Simulation summary

BaBrSe in Immm was studied in r2SCAN, where its theoretical energy gap equals 1.93 eV. OSb2Sr4 in I-42d was studied in HSE06, where its theoretical energy gap equals 1.12 eV. Ba3SrNb2O9 in P-3m1 (+2.25% shear strain between [0001] and [11-20]) was studied in PBEsol, where its theoretical energy gap equals 3.02 eV. Cd7Hg8S8Te8Ti in P1 was studied in r2SCANh, where its theoretical energy gap equals 0.29 eV. Within HSE06, InPd2(001) surface in Pnma (4.1 Å slab) is found to have a theoretical energy gap of 0.00 eV. Within HSE06, GaAl2PAs2 in Imm2 is found to have a theoretical energy gap of 2.13 eV. Within PBEsol+DMFT, Co2FeLa in C2/m is found to have a theoretical energy gap of 0.00 eV. Within r2SCAN, AgAlMn2 in P4/mmm is found to have a theoretical energy gap of 0.00 eV. Cs2F12RbRh3 in R-3m was studied in r2SCAN, where its theoretical energy gap equals 1.42 eV. BiInO3 in Pbam (without spin polarization) was studied in r2SCANh, where its theoretical energy gap equals 3.85 eV. Al2Ga2NP3 in Cm (+2% equibiaxial strain in (100), other strain components zero) was studied in DD-RSH-CAM, where its theoretical energy gap equals 1.20 eV. Within r2SCAN, Si in Ia-3 (at 1.5 GPa) is found to have a theoretical energy gap of 0.00 eV. Measurements on Si (Ia-3) at ambient pressure find a band gap of 0.03 eV (far-infrared transmission). Within HSE06, C20H10N4O4 in Cmce is found to have a theoretical energy gap of 2.51 eV. Within evGW0@r2SCAN, BiCa2O6Os in R-3 is found to have a theoretical energy gap of 1.37 eV. Within r2SCAN+rVV10, Cs3Nd2ScTe6 in C2/m (remark: 4f levels left out) is found to have a theoretical energy gap of 1.37 eV. CeFrS2 in R-3m was studied in HSE06, where its theoretical energy gap equals 2.81 eV. Within HSE06, AlScSr2Te5 in Cmc2_1 is found to have a theoretical energy gap of 1.67 eV. Within HSE06, AsOSbSr4 in P4/nmm is found to have a theoretical energy gap of 1.69 eV. SrZrPI in R3m was studied in sX-LDA, where its theoretical energy gap equals 0.00 eV. Cl4H2Sn2 in P2_1/c ((001) in-plane biaxial strain of +2%) was studied in HSE06, where its theoretical energy gap equals 4.37 eV. Within HSE06, CaGe2O3 in Pnma is found to have a theoretical energy gap of 1.91 eV. A (001) film of NiFe2Se4 (about 10 Å thick) was studied in PBEsol, where its theoretical energy gap equals 0.00 eV. AgCdCuSSe3Sn in P1 was studied in r2SCAN50, where its theoretical energy gap equals 3.43 eV. HgNa2Se2 in I4/mmm was studied in HSE06, where its theoretical energy gap equals 1.97 eV. AuCuO4Y2 in P-6m2 was studied in HSE06, where its theoretical energy gap equals 3.69 eV. C12H8CuN5S2 in P-1 was studied in HSE06, where its theoretical energy gap equals 3.25 eV. 4H-Ge was studied in QSGW (remark: doubtful), where its theoretical energy gap equals 0.77 eV. ScGa(BO3)2 in R-3 was studied in HSE06, where its theoretical energy gap equals 6.51 eV. AgAlInMg in Cm (at the lattice parameters of MgAgInGa) was studied in OFR2, where its theoretical energy gap equals 0.00 eV. CoSiTi2VZn in Cmcm was studied in r2SCAN, where its theoretical energy gap equals 0.00 eV. Ir4Ti4Zr5(110) surface in I4/m (7.5 Å slab) was studied in HSE06, where its theoretical energy gap equals 0.00 eV. Within r2SCAN, InO8P2Sc in I-4m2 is found to have a theoretical energy gap of 4.78 eV.